DFT results

titanite-type CaGe2O5 (C2/c), at 300 K | r2SCAN | κ$_L$,a: 6.9 W m-1 K-1 | b-direction phonon thermal conductivity k$_{ph}$: 6.3 W m-1 K-1 | c-axis lattice thermal conductivity: 7.1 W m-1 K-1
black phosphorus (P), P$_\text{i}$ defect, in the growth regime where the defect forms most readily | r2SCAN+rVV10 with HSE06 band edges (remark: further charges may be stable) | formation energy at the VBM for charge state 0: 2.23 eV | formation energy at the VBM for charge state -1: 2.26 eV | formation energy at the VBM for charge state -2: 3.49 eV
RhPt$_3$ (I4/mmm) | r2SCAN | 450 nm reflectance: 73 % | 550 nm reflectance: 76 % | 633 nm reflectance: 76 % | 650 nm reflectance: 77 %
CoPS (Pbca) | r2SCAN + SOC (remark: The undoped crystal's own electrons and holes change the coefficient by 10 μV/K or more up to 10¹⁸ per cm³ at 900 K, and the second set's often at heavier doping and lower temperature too. Those values hang on the gap, and on giving electrons and holes the same relaxation time. r2SCAN usually makes a gap too narrow. HSE06 gives these bands a gap of 1.88 eV) | S (undoped, τ ∝ 1/DOS, 600 K): 709 uV/K | S (undoped, τ ∝ 1/DOS, 900 K): 459 uV/K
BaCu2Au9 (I41/amd) | r2SCAN | real permittivity ε′ at 633 nm: -10 | imaginary relative permittivity (2nk) at 633 nm: 8.5
RbSi (I4$_1$/acd) | r2SCAN | V/N: 33.6 Å^3/atom [measured: RbSi (P-43n): volume 34.66 Å³/atom (293 K, diffraction)]
SrSn(SO4)2 (P-3), 119Sn Mössbauer spectrum | r2SCAN | tin isomer shift referenced to SnO$_2$ or CaSnO$_3$: 4.64 mm/s | Sn quadrupole splitting: 0.32 mm/s | V$_{zz}$ at the Sn nucleus: -3.89 ×10²¹ V/m² | electric field gradient asymmetry η at the tin nucleus: 0.00
Ca$_4$Ta$_2$O$_9$ (P2$_1$/c), Ca$_\text{Ta}$ defect, 4e site at (0.33, 0.51, 0.16), most favorable growth conditions for the defect | r2SCAN with HSE06 band edges | formation energy at the VBM for charge state +2: 1.34 eV | formation energy at the VBM for charge state 0: 4.31 eV | formation energy at the VBM for charge state -1: 5.77 eV | formation energy at the VBM for charge state -2: 8.12 eV | formation energy at the VBM for charge state -3: 10.29 eV
MoCo$_2$B$_4$ (Immm) | r2SCAN | real permittivity ε′ at 633 nm: 0.89 | imaginary relative permittivity (2nk) at 633 nm: 27
B5As2P3 (R3m) | PBEsol | elastic stiffness c13: 42.94 GPa | elastic stiffness c33: 386.6 GPa | elastic stiffness c44: 135.4 GPa | Voigt-Reuss-Hill Poisson ratio ν$_{VRH}$: 0.142 | empirical Vickers hardness estimate: 22.27 GPa | polycrystalline longitudinal sound velocity: 9.410 km s⁻¹
SrMg(CO3)2 (R-3) | r2SCAN | vibrational contribution to the free energy at 50 K: 103 meV per atom | vibrational contribution to the free energy at 100 K: 101 meV per atom | vibrational contribution to the free energy at 200 K: 92 meV per atom | vibrational contribution to the free energy at 298 K: 77 meV per atom | vibrational contribution to the free energy at 600 K: 0.0 meV per atom | vibrational contribution to the free energy at 1000 K: -150 meV per atom
La$_6$Bi$_3$PSe$_2$ (C2/m) | r2SCAN | ΔE$_f$: -1.70 eV per atom